| crystal | space group | case | lab value | functional | remark | result |
|---|---|---|---|---|---|---|
| rhombohedral Te (tellurium) | R-3m | - | Te (P3121): electron mass = 0.167 m_e (single crystal, in the basal plane, 300 K, at photon energy 44.3 meV, nonparabolic band, cyclotron resonance), electron mass = 0.07 m_e (along c) | r2SCAN+rVV10 | - | me* (∥ ab) 0.11 m₀; electron m* (∥ c) 0.16 m₀ |
| Ag2CdGeS4 | Pc | - | Ag2CdGeS4 (Pna21): optical gap = 2.32 eV (at an unstated temperature, by diffuse reflectance spectroscopy) | HSE06 | - | theoretical band gap 2.0 eV |
| SrIrP | P213 | - | - | r²SCAN | - | per-atom electron population of the occupied Ir(5d) states 8.3; mean energy of the filled iridium 5d states measured from the Fermi level -2.82 eV; per-atom electron population of the occupied P(3p) states 3.9; mean energy of the filled phosphorus 3p states measured from the Fermi level -4.24 eV |
| La2Co2PbSi | P4mm | - | - | N12 | - | DOS within ~0.2 eV of EF 0.730 states/eV per atom; degree of spin polarisation around EF 21.17 %; largest on-site spin moment 0.541 Bohr magnetons |
| CdSc2Se4 | Fd-3m | interstitial Se, in the growth that favours it most | - | r2SCAN+rVV10 with HSE06 band edges | - | defect formation enthalpy with the Fermi energy at midgap 1.29 eV |
| tetragonal ZnGeP2(100)/pyroxene-type BiGaO3(001) stack | - | - | - | r2SCAN+rVV10 with HSE06 band edges | - | VBM of the film relative to the substrate 1.56 eV; CBM of the film relative to the substrate 0.487 eV |
| cubic Ba2IrZnO6 | Fm-3m | -2% (001) biaxial strain | - | SCAN+rVV10 | not the ground state | theoretical band gap 0.0 eV |
| CeCoSb2 | P4/nmm | - | - | r²SCAN | - | density of states at the Fermi level with spin-orbit coupling 1.14 per eV per atom |
| (010) monoclinic Sc6PAs5 surface | C2/m | film thickness 17.1 Å | - | HSE06 | - | theoretical band gap 0.0 eV |
| trigonal Ti3NbSn2N2 | P3m1 | - | - | r²SCAN | - | absorption cross section per unit volume of a small sphere in water from 400 to 700 nm 17 μm²/μm³; absorption cross section per unit volume of a small sphere in water from 700 to 1350 nm 5.3 μm²/μm³ |
| Ti5Ta2Co2Zn | P4/mbm | - | - | r²SCAN | - | CIE 1976 lightness 79; redness (a*) 1; colour coordinate b* 1; CIELAB chroma 1 |
| monoclinic Ni2Rh | C2/c | - | - | r2SCAN with spin–orbit coupling | - | magneto-crystalline anisotropy energy density K_MCA 0.40 MJ/m³; magnetocrystalline anisotropy field μ₀H_A 1.2 T; magnetic hardness parameter κ 0.82; theoretical maximum energy product 150 kJ/m³; spin magnetization 0.87 T |
| monoclinic LaPdZn11 | C2/m | - | - | r²SCAN | - | free-carrier plasma energy without interband screening 4.92 eV; lowest principal unscreened plasma frequency 4.21 eV; lowest plasmon energy ħω_pl 12.31 eV; −ε′/ε″ (633 nm) 0.38; solar absorptance at zero transmittance 29 %; visible light transmittance of a 10 nm film 17 % |
| SnSO4 | P-1 | - | - | r2SCAN+rVV10 | - | electron effective mass at 18° from [1−10] 1.1 m₀; electron effective mass at 22° from [10−1] 2.6 m₀; electron effective mass at 5° from [111] 2.8 m₀ |
| orthorhombic lanthanum vanadite | - | - | - | r2SCAN+U | - | formation energy per atom -3.3 eV/atom |
| rhombohedral Mg4ZnO5 | R-3m | - | - | AM05 | - | theoretical minimum direct band gap 3.422 eV |
| monoclinic NaGa2VO6 | C2/c | - | - | r²SCAN | - | density of states effective mass for electrons 2.4 m₀; conduction-band effective DOS at 300 K 9.3e+19 cm⁻³; energy difference between the first and second conduction bands 0.17 eV; mh* 22 m₀; mh* (DOS) 20 m₀; valence band effective density of states Nv at 300 K 2.2e+21 cm⁻³ |
| monoclinic Ba3Pd2Sb4 | C2/m | - | - | r2SCAN+rVV10 | - | real part of the dielectric function at 633 nm 5.1; dielectric loss factor ε″ at 633 nm wavelength 14 |
| orthorhombic YFe2AsN | Cmcm | - | - | r²SCAN | - | DOS at EF 0.27 per eV per atom |
| orthorhombic YNiAl2 | Cmmm | - | - | r²SCAN | - | mean Bader basin volume V_Bader of Y 16.3 Å^3; mean Bader basin volume V_Bader of Ni 25.4 Å^3; mean Bader basin volume V_Bader of Al 15.9 Å^3 |
| triclinic La2Si2O7 (lanthanum disilicate) | P1 | - | - | r²SCAN | - | wavenumber of the highest-lying longitudinal polar phonon 1060 cm⁻¹ |
| trigonal Ga6P4AsSb | P3m1 | - | - | r²SCAN | without LO-TO splitting | highest-frequency Γ mode without LO–TO splitting 373 cm⁻¹ |
| tetragonal Au2CdO4 | I4_1/a | - | - | r²SCAN | - | volume 13 Å3/atom |
| rhombohedral CaCo2Si | R-3m | - | - | r2SCAN with spin–orbit coupling | - | calcium orbital moment m_orb for S ∥ c 0.000 Bohr magnetons; cobalt orbital moment m_orb for S ∥ c 0.048 Bohr magnetons; Ca orbital moment for magnetization along the a axis -0.003 Bohr magnetons; Co orbital moment for magnetization along the a axis 0.057 Bohr magnetons |
| ordered crystalline IGZO | P2/m | Cr interstitial migration, 3+ charge state, unpaired electrons: 3 | - | HSE06 | r2SCAN's barrier changed by +0.41 eV from the smaller supercell to the larger, so it may not be converged in the cell's size | migration energy along [0 1 0] 1.34 eV |
| donpeacorite (MgMnSi2O6) | - | - | - | HSE06 | - | theoretical direct gap Eg^dir 4.83 eV |
| PuSeS | P21/c | - | - | r²SCAN | - | mean energy of the filled sulfur 3p states measured from the Fermi level -3.58 eV |
| Ti2TaNb | Pmm2 | 1 + 1 superlattice | - | r²SCAN | - | DOS within ~0.4 eV of EF 1.363 states/eV per atom |
| monoclinic AgNCO | P2_1/m | two-dimensional crystal, thickness of 2 layers | - | rVV10 | - | energy of cleavage 0.6 J/m² |
| monoclinic KTlFeBr5 | C2/c | - | - | r2SCAN+U+rVV10 | - | formation energy per atom -1.0 eV/atom |
| orthorhombic NH4FrF2 | Pnma | - | - | r2SCAN shifted to the HSE06 gap | - | photon energy at which the direct absorption coefficient reaches 1 μm⁻¹ 7.55 eV; theoretical blueshift of the absorption onset from the bandgap 0.35 eV; photon energy at which the direct absorption coefficient reaches 10 μm⁻¹ 8.38 eV; direct-transition absorption coefficient α(589 nm) 0.00 per μm; ideal PCE at 0.5 μm absorber thickness (direct transitions only) 0.0 % |
| trigonal BiPtSbO6 | P-31c | - | - | r²SCAN | - | formation energy per atom -1.2 eV/atom |